Crystal  Symmetry  System  Functional  Result  expt.
Cu2 Pd8 V1  #12  -  r2SCAN  energy above hull 20 meV/atom; cohesive energy 4.27 eV/atom; states at Fermi level 0.80 per eV per atom; unenhanced Sommerfeld coefficient 20.8 mJ/(mol K²); density 10.94 g/cm³  -
Al2 Sr1 Zn2  #139  -  r2SCAN  energy above hull 72 meV/atom; cohesive energy 2.64 eV/atom; states at Fermi level 0.36 per eV per atom; unenhanced Sommerfeld coefficient 4.25 mJ/(mol K²); density 4.30 g/cm³  -
Mg1 O12 Sr4 Ti3  #229  -  r2SCAN  energy above hull 81 meV/atom; cohesive energy 5.97 eV/atom; states at Fermi level 0.36 per eV per atom; unenhanced Sommerfeld coefficient 17.0 mJ/(mol K²); density 4.84 g/cm³  -
H12 K2 N6 Sn1  #148  -  r2SCAN  isochoric heat capacity (50 K) 57 J/(mol K); isochoric heat capacity (100 K) 126 J/(mol K); isochoric heat capacity (200 K) 223 J/(mol K); isochoric heat capacity (298 K) 279 J/(mol K); isochoric heat capacity (600 K) 361 J/(mol K); isochoric heat capacity (1000 K) 412 J/(mol K)  -
NbCo2  P63/mmc  -  PBEsol+DMFT  electronic heat capacity coefficient γ 17.385 mJ/(mol K²)  NbCo2 (MgCu2 type, Fd-3m): Sommerfeld coefficient = 18.9 mJ/(mol K²)
Cu1 La4 Sb4  #121  -  r2SCAN, harmonic  ratio of the lowest phonon gap's upper edge to its lower (1 if there is no gap) by r2SCAN 1.09; zero-point energy by r2SCAN 19.9 meV per atom; vibrational entropy at 298 K by r2SCAN 387.0 J/(mol K)  -
O3 V1 Y1  #185  -  r2SCAN+U  vibrational entropy (50 K) 3.5 J/(mol K); vibrational entropy (100 K) 18.0 J/(mol K); vibrational entropy (200 K) 57.0 J/(mol K); vibrational entropy (298 K) 92.5 J/(mol K); vibrational entropy (600 K) 168.5 J/(mol K); vibrational entropy (1000 K) 230.0 J/(mol K)  -
Ni5Sb  Cmmm  -  PBEsol+DMFT  electronic heat capacity coefficient γ 24.402 mJ/(mol K²)  -
Nb1 Pd4 Pt1  #65  -  r2SCAN  energy above hull 24 meV/atom; cohesive energy 5.16 eV/atom; states at Fermi level 0.68 per eV per atom; unenhanced Sommerfeld coefficient 9.54 mJ/(mol K²); density 12.92 g/cm³; formation energy with spin-orbit coupling -0.408 eV/atom  -
Ge1 Ir1  #62  -  r2SCAN  superconducting gap 0.64 meV; gap spread 64 %; London penetration depth 52 nm; coherence length 98 nm; Sommerfeld coefficient with phonon enhancement 4.4 mJ/(K² mol of formula units); states of both spins at Fermi level 0.52 per eV per atom  Sommerfeld coefficient = 3.52 mJ/(mol K²) (below 6 K, from the heat capacity, on a polycrystal)
Al5 Hf1 Sc4  #123  -  r2SCAN  energy above hull 22 meV/atom; cohesive energy 4.50 eV/atom; states at Fermi level 0.59 per eV per atom; unenhanced Sommerfeld coefficient 13.9 mJ/(mol K²); density 4.27 g/cm³; formation energy with spin-orbit coupling -0.456 eV/atom  -
spinel ZnCo2O4  -  -  r2SCAN+U  isochoric heat capacity (50 K) 8.4 J/(mol K); isochoric heat capacity (100 K) 32.9 J/(mol K); isochoric heat capacity (200 K) 84.0 J/(mol K); isochoric heat capacity (298 K) 119.0 J/(mol K); isochoric heat capacity (600 K) 156.8 J/(mol K); isochoric heat capacity (1000 K) 168.0 J/(mol K)  -
ZnVN2  R-3m  on the lattice of MgVN2  PBEsol+DMFT  electronic heat capacity coefficient γ 9.540 mJ/(mol K²)  -
Cu2 Ga1 In1 Se4  #121  -  r2SCAN  isochoric heat capacity (50 K) 72.8 J/(mol K); isochoric heat capacity (100 K) 137.6 J/(mol K); isochoric heat capacity (200 K) 180.0 J/(mol K); isochoric heat capacity (298 K) 190.4 J/(mol K); isochoric heat capacity (600 K) 196.8 J/(mol K); isochoric heat capacity (1000 K) 198.4 J/(mol K)  -
Ca3Sb2  P-3m1  -  r2SCAN+rVV10  isochoric heat capacity (50 K) 50.0 J/(mol K); isochoric heat capacity (100 K) 92.0 J/(mol K); isochoric heat capacity (200 K) 114.5 J/(mol K); isochoric heat capacity (298 K) 120.0 J/(mol K); isochoric heat capacity (600 K) 123.5 J/(mol K); isochoric heat capacity (1000 K) 124.5 J/(mol K)  -
La2Ir4Ga3Al  P-4m2  -  r2SCAN  energy above hull 17 meV/atom; cohesive energy 5.70 eV/atom; states at Fermi level 0.40 per eV per atom; unenhanced Sommerfeld coefficient 9.4 mJ/(mol K²); density 11.27 g/cm³; formation energy with spin-orbit coupling -0.842 eV/atom  -
γ-TiAl  -  -  r2SCAN  isochoric heat capacity (50 K) 4.6 J/(mol K); isochoric heat capacity (100 K) 20.4 J/(mol K); isochoric heat capacity (200 K) 38.4 J/(mol K); isochoric heat capacity (298 K) 44.2 J/(mol K); isochoric heat capacity (600 K) 48.4 J/(mol K); isochoric heat capacity (1000 K) 49.4 J/(mol K)  -
TiCu2  P6/mmm  -  PBEsol  entropy at 298.15 K 92.16 J/(mol K)  -
Ba2 Fe3 O8  #2  -  r2SCAN+U  vibrational entropy (50 K) 25 J/(mol K); vibrational entropy (100 K) 81 J/(mol K); vibrational entropy (200 K) 191 J/(mol K); vibrational entropy (298 K) 283 J/(mol K); vibrational entropy (600 K) 482 J/(mol K); vibrational entropy (1000 K) 641 J/(mol K)  -
Mg1 Mn1 O7 P2  #5  -  r2SCAN+U  isochoric heat capacity (50 K) 24 J/(mol K); isochoric heat capacity (100 K) 69 J/(mol K); isochoric heat capacity (200 K) 138 J/(mol K); isochoric heat capacity (298 K) 178 J/(mol K); isochoric heat capacity (600 K) 236 J/(mol K); isochoric heat capacity (1000 K) 258 J/(mol K)  -
hexagonal Ti3Sn  -  -  PBEsol+DMFT  electronic heat capacity coefficient γ 14.960 mJ/(mol K²)  -
NbPd4Ge  C2/c  -  r2SCAN  energy above hull 93 meV/atom; cohesive energy 4.84 eV/atom; states at Fermi level 0.55 per eV per atom; unenhanced Sommerfeld coefficient 7.80 mJ/(mol K²); density 10.76 g/cm³  -
Br3 Ge1 Rb5 Zn1  #11  -  PET-MAD, harmonic, on a structure that the potential relaxed and DFT didn't  ratio of the lowest phonon gap's upper edge to its lower (1 if there is no gap) by a learned potential 1.1; zero-point energy by a learned potential 14.5 meV per atom; vibrational entropy at 298 K by a learned potential 531 J/(mol K)  -
Ge3 Ir1 Sr1  #107  -  r2SCAN  vibrational entropy (50 K) 21.5 J/(mol K); vibrational entropy (100 K) 68.5 J/(mol K); vibrational entropy (200 K) 140.0 J/(mol K); vibrational entropy (298 K) 186.5 J/(mol K); vibrational entropy (600 K) 271.5 J/(mol K); vibrational entropy (1000 K) 335.0 J/(mol K)  -
tetragonal SiS2  #122  -  r2SCAN  vibrational entropy (50 K) 5.4 J/(mol K); vibrational entropy (100 K) 19.5 J/(mol K); vibrational entropy (200 K) 46.8 J/(mol K); vibrational entropy (298 K) 69.0 J/(mol K); vibrational entropy (600 K) 115.5 J/(mol K); vibrational entropy (1000 K) 152.4 J/(mol K)  SiS2 (Ibam): standard entropy = 80.3 J/(mol K) (298 K)
B6 Mg4 O12 Se1  #217  -  r2SCAN  isochoric heat capacity (50 K) 28 J/(mol K); isochoric heat capacity (100 K) 97 J/(mol K); isochoric heat capacity (200 K) 221 J/(mol K); isochoric heat capacity (298 K) 320 J/(mol K); isochoric heat capacity (600 K) 474 J/(mol K); isochoric heat capacity (1000 K) 534 J/(mol K)  -
Mg3PtAg2  P-3m1  -  r2SCAN  energy above hull 5 meV/atom; cohesive energy 3.21 eV/atom; states at Fermi level 0.30 per eV per atom; unenhanced Sommerfeld coefficient 4.26 mJ/(mol K²); density 7.85 g/cm³; formation energy with spin-orbit coupling -0.439 eV/atom  -
Al3 Co1 Cu2 Sc2 Zr1  #38  -  r2SCAN  energy above hull 31 meV/atom; cohesive energy 4.59 eV/atom; states at Fermi level 0.75 per eV per atom; unenhanced Sommerfeld coefficient 15.93 mJ/(mol K²); density 5.07 g/cm³  -
Co1 Cu5  #12  -  PBEsol+DMFT  electronic heat capacity coefficient γ 36.324 mJ/(mol K²)  -
Pr2CuO4  I4/mmm  (100) surface, 5.9 Å film  PBEsol+DMFT  electronic heat capacity coefficient γ 10.997 mJ/(mol K²)  -
Hf1 Mg1 Sc6  #123  -  r2SCAN  energy above hull 75 meV/atom; cohesive energy 3.97 eV/atom; states at Fermi level 1.01 per eV per atom; unenhanced Sommerfeld coefficient 19.12 mJ/(mol K²); density 4.05 g/cm³; formation energy with spin-orbit coupling 0.062 eV/atom  -
InSnSeI  P3m1  -  r2SCAN+rVV10  energy above hull 134 meV/atom; cohesive energy 2.96 eV/atom; states at Fermi level 0.03 per eV per atom; unenhanced Sommerfeld coefficient 0.24 mJ/(mol K²); density 5.50 g/cm³; formation energy with spin-orbit coupling -0.385 eV/atom  -